First-principles data

Compound; Symmetry; Case; Functional; Remark; Result; observed
L12 PtCu3; -; pressure: 9 GPa; PW91; doubtful; "density of states within about 0.2 eV of the Fermi level 0.429 states/eV per atom; mean Fermi velocity 5.527 10⁵ m/s"; -
rhombohedral PtSnO2; R-3m, No. 166; -; PBE; doubtful: it includes the strain energy of another functional's geometry; energy of formation -0.64 eV per atom; -
rhombohedral YInF6; R-3, No. 148; -; r²SCAN; -; computed band gap 6.89 eV; -
Tl2IBr; P63/mmc; -; r2SCAN+rVV10; -; energy above competing phases 29 meV/atom; -
rhombohedral Rb3NaPb4O6; R3, No. 146; -; HSE06; -; computed band gap 2.50 eV; -
cubic AgLa; Pm-3m, No. 221; -; PBEsol; -; "density of states within about 0.2 eV of the Fermi level 1.047 states/eV per atom; mean Fermi velocity 4.761 10⁵ m/s; elastic constant C11 62.70 GPa; elastic constant C12 55.10 GPa; elastic constant C44 24.48 GPa; Drude plasma energy (mean over directions) 5.215 eV"; C11 = 60.3 GPa (270 K, elastic constant measurement), C12 = 43.2 GPa (270 K, elastic constant measurement), C44 = 20.9 GPa (270 K, elastic constant measurement)
cubic VMnRh2; Fm-3m, No. 225; transition: Curie; PBE linear response; -; "Curie-Weiss temperature by linear response 443 K; magnon bandwidth by linear response 90 meV"; -
orthorhombic BaSbS2I; Cmcm, No. 63; -; r²SCAN; -; energy of formation -1.29 eV per atom; -
tetragonal HfTaTe; P4/nmm, No. 129; -; r2SCAN+rVV10; -; "density 11.78 g/cm³; cohesive energy 6.36 eV/atom; states at Fermi level 0.569 per eV per atom"; -
tetragonal Ac3Ni4Si4; I4/mmm, No. 139; -; r2SCAN+rVV10; -; energy of formation -0.65 eV per atom; -
tetragonal Sc2ZnPb; P4/mmm, No. 123; -; PBE; -; "density of states within about 0.2 eV of the Fermi level 0.644 states/eV per atom; mean Fermi velocity 3.121 10⁵ m/s"; -
tetragonal CaIr2Si2; I4/mmm, No. 139; -; PBE; -; computed band gap 0.00 eV; -
chalcopyrite silver aluminium selenide; -; -; PBEsol; -; volume 24.1 Å³ per atom; volume = 23.83 Å³/atom (diffraction)
antifluorite magnesium stannide; Fm-3m, No. 225; -; PBE; -; lowest optical phonon at the zone centre (negative if imaginary) 184.0 cm⁻¹; -
Sr2Fe4O7N; Cc; -; r²SCAN; -; computed band gap 0.86 eV; -
W4Nb; R-3m; -; PET-OMAD-S (machine-learned potential); -; "shear modulus (Hill average) 103.3 GPa; Young's modulus (Hill average) 274.2 GPa; elastic constant C11 402.5 GPa; elastic constant C12 195.5 GPa; elastic constant C13 197.1 GPa; elastic constant C33 400.2 GPa"; -
sphalerite-type cadmium telluride; -; -; PBE; -; birefringence (extraordinary less ordinary index) 0.000; -
orthorhombic LaWO3N; Ima2, No. 46; -; r²SCAN; -; energy of formation -2.53 eV per atom; -
(11-20)-oriented trigonal Ga2AlP2As surface; P3m1, No. 156; slab thickness = 7.9 Å; HSE06@PBE; -; computed band gap 1.92 eV; -
trigonal Ga3Al3As2PSb3; P31m, No. 157; -; PBE; -; bulk modulus 57 GPa; -
tetragonal LiSnP; P4/nmm, No. 129; -; RPBE+D3; -; density of states within about 0.2 eV of the Fermi level 0.447 states/eV per atom; -
tetragonal Pd2Pb15; I4/m, No. 87; -; r²SCAN; -; "density 11.02 g/cm³; energy above competing phases 43 meV/atom; cohesive energy 3.02 eV/atom; states at Fermi level 0.46 per eV per atom"; -
trigonal zinc antimonate; P-31m, No. 162; -; r²SCAN; -; volume 11.6 Å³ per atom; ZnSb2O6 (P42/mnm): volume = 11.19 Å³/atom (diffraction)
tetragonal NiPa2O6; P42/mnm, No. 136; -; r2SCAN+U; -; density 8.12 g/cm³; -
trigonal BaGaSiH; P-3m1, No. 164; -; r²SCAN; -; net moment 0.00 μB per atom; -
orthorhombic CuScSnS3; Cmc21, No. 36; -; r²SCAN; -; volume 20.4 Å³ per atom; -
monoclinic SrGeI4; P21/m, No. 11; -; r2SCAN+rVV10; -; energy of formation -1.10 eV per atom; -
orthorhombic ZnGeAsP; I212121, No. 24; -; HSE06; -; computed band gap 1.63 eV; -
α-LiAlO2; R-3m; -; r2SCAN+rVV10; -; "hole self-trapping energy 0.71 eV; depth of the self-trapped hole's level 2.24 eV"; -
orthorhombic PbGe2S3; Ama2, No. 40; -; vdW-DF3-opt2; -; "density 5.45 g/cm³; energy above competing phases 39 meV/atom"; -
trigonal HoTeF; P-3m1, No. 164; -; r2SCAN+rVV10; 4f moments left out; net moment 0.00 μB per atom; -
monoclinic ordered MnBr1.5Cl0.5; P21, No. 4; -; r2SCAN+U+rVV10; -; energy of formation -1.31 eV per atom; -